Calculated properties

Al4C2SeS in I-4, F on Se's site by HSE06 -> (0/+) charge transition level above the VBM 2.24 eV, donor ionization energy (0/+) 0.04 eV
Ba2SbO2SBr in P21/m by r²SCAN+rVV10 -> formation energy from the elements -2.30 eV/atom
RbKCu2C4 in No. 47, SL with (m, n) = (2, 2) by HSE06+BSE -> optical transition energy (median) 3.906 eV
ZrSeS in No. 156, geometry from r2SCAN plus rVV10 nonlocal correlation by DD-RSH-CAM with spin-orbit coupling -> computed band-gap energy 1.27 eV [observed: ZrSeS (alloy, P-3m1): band gap = 1.32 eV (optical absorption)]
IrAlSi in No. 31 by r²SCAN -> reflectivity for light of wavelength 450 nm 41 %, reflectivity for light of wavelength 550 nm 43 %, reflectivity for light of wavelength 633 nm 39 %, reflectivity for light of wavelength 650 nm 40 %
Ca5V3O12F (calcium fluorovanadate) in No. 2, at T = 300 K by r²SCAN -> median free path ℓ of the phonons that carry heat 1.3 nm, median group velocity of heat-carrying phonons 1.9 km s⁻¹, median τph (heat carriers) 0.79 ps
TiWO5 in Cc, (110) surface by r²SCAN -> surface formation energy 0.48 J/m²
PbVO2H in No. 123, using the BaVO2H cell parameters by HSE06 -> largest single-site spin moment (m_max) 1.595 μB
Ag2CdGeSe3Te in No. 8, ε_biax = +0.8% in the (010) plane by GGA-PBEsol -> V/N 27.2 Å³/atom
P42/mnm MoO2(101) on I4/mcm CuAl2(110) by r²SCAN+rVV10 -> work of separation W_sep 2.33 J/m², minimum atom–atom distance between film and substrate 1.79 Å
corundum-type Mg4Nb2O9, Li-for-Mg substitution (LiMg), 4d site at (1/3, 2/3, 0.02) by HSE06 (remark: further charges may be stable) -> acceptor ionization energy (−/0) 0.68 eV, (−/0) charge transition level below the CBM 4.59 eV
LaPS in No. 62, at T = 600 K by r²SCAN -> median velocity of phonons carrying heat along the worst-conducting direction 1.9 km s⁻¹, median phonon scattering time for heat-carrying modes in the direction of poorest heat conduction 8.9 ps
Fm-3m PbSe(100) on P6322 BaAl2O4(0001), fit 2 by r²SCAN+rVV10 with HSE06 band edges -> VBO (PbSe relative to BaAl2O4) 3.09 eV, CBO (PbSe relative to BaAl2O4) -2.23 eV
Ir2CoNiSi2 in No. 156 by GGA-PBEsol -> V/N 12.0 Å³/atom
Rb2LaNpO6 in Fm-3m by r²SCAN shifted to the HSE06 gap+SOC -> static refractive index n(0) 2.00, ε_inf 3.99, optical constant n at 589 nm 2.06, absorption threshold for vertical transitions at α = 1 μm⁻¹ 3.22 eV, computed energy difference ΔE (absorption onset minus band gap) 0.52 eV, absorption threshold for vertical transitions at α = 10 μm⁻¹ 4.41 eV
Ti2IrPdCu2Al2 in No. 115 by r²SCAN -> ħω_p 3.08 eV, square root of the mean-square Fermi velocity 3.03 ×10⁵ m/s, figure of merit ρ0λ 16.1 ×10⁻¹⁶ Ω m², ħω_p,min 3.07 eV, maximum Drude plasma frequency 3.10 eV, resistivity–mean free path product along the best axis 15.9 ×10⁻¹⁶ Ω m²
Y6IrSe5 in C2/m by r²SCAN (remark: metallic, and in good metals electrons carry most of the heat) -> Pugh's ratio B/G 1.56, longitudinal sound velocity 4.37 km s⁻¹, shear wave velocity 2.57 km s⁻¹, average speed of sound 2.85 km s⁻¹, Debye temperature (ΘD) 291 K, glass limit of κ_lat 0.62 W m-1 K-1
HfAu in P4/nmm by rVV10 -> formation energy from the elements -0.53 eV/atom
Sc5Ru4Au(110) surface in No. 123, t_film = 9.1 Å by GGA-PBEsol -> N(E) within ~0.2 eV of EF 0.853 states/eV per atom
film of cubic lithium sulfide (111) on rhombohedral alumina(0001) by r²SCAN+rVV10 with HSE06 band edges -> VBO (Li2S relative to Al2O3) 1.54 eV, CBO (Li2S relative to Al2O3) -2.33 eV
Y2AlGe6 in C2/m by r²SCAN -> modulus of elasticity in shear 41.5 GPa, Young's modulus 107 GPa, ν 0.28, calculated density 5.84 g cm⁻³, bulk modulus B 81.8 GPa, universal anisotropy index A^U 0.78
Ti3MoIr2 in Cmmm by HSE06 -> minimum optical phonon frequency ω_min at the Γ point (imaginary modes negative) 117.1 cm^-1
CoTi3Se6 in No. 148 by r²SCAN -> elastic stiffness C11 134 GPa, elastic stiffness C12 28.8 GPa, elastic stiffness C13 30.7 GPa, elastic stiffness C33 98.0 GPa, elastic stiffness C44 41.5 GPa, elastic stiffness C14 -0.4 GPa
Hf4CO in No. 14 by r²SCAN -> calculated density 13.07 g cm⁻³, ΔE vs. competing phases 62 meV/atom, cohesive energy (E_coh) 7.28 eV/atom, N(EF) 0.31 per eV per atom
Pt2CuZn in Pmm2 by rSCAN -> N(E) within ~0.2 eV of EF 0.364 states/eV per atom, mean Fermi speed 7.241 10⁵ m/s
CaCuScSe3 in Cmcm by r²SCAN -> V/N 21.5 Å³/atom
MgRuIn2 in No. 63, Os-for-Ru substitution (OsRu), 1/6 substitution by GGA-PBEsol -> substitution energy E_sub 0.79 eV
TaBSe in No. 164 by r²SCAN+rVV10 -> modulus of elasticity in shear 42 GPa, Young's modulus 106 GPa
IrAgZn4Si2 in No. 187, using the IrRhZn4Si2 cell parameters by GGA-PBEsol -> average nearest-neighbor distance ⟨dNN⟩ 2.471 Å, average Ag-site bond length (11 nearest neighbors) 2.635 Å
Zr2ZnN in No. 63 by r²SCAN -> unscreened Drude plasma energy 3.16 eV, minimum unscreened plasma energy over polarizations 2.35 eV, lowest-energy plasmon 15.36 eV, αs (opaque sample) 44 %, daylight transmittance of a 10 nm film 23 %, hyperbolic spectral bandwidth Δ(ħω) 0.00 eV
MoNi2Cu in No. 123, Co-for-Ni substitution (CoNi), 1/16 substitution by r²SCAN -> cell length a 2.622 Å, c lattice constant 6.931 Å, average distance from the dopant site to its 12 nearest neighbors 2.560 Å, volumetric strain based on volume per atom -0.047 %
C10H24N2O4 in No. 12 by r²SCAN+rVV10 -> principal EFG component Vzz at the O site -12.9 ×10²¹ V/m², asymmetry parameter η of the O EFG tensor 0.42, size of the O NMR quadrupolar coupling CQ 7.98 MHz, max. NQR freq. (O) 2.32 MHz, principal EFG component Vzz at the N site 2.42 ×10²¹ V/m², asymmetry parameter η of the N EFG tensor 0.05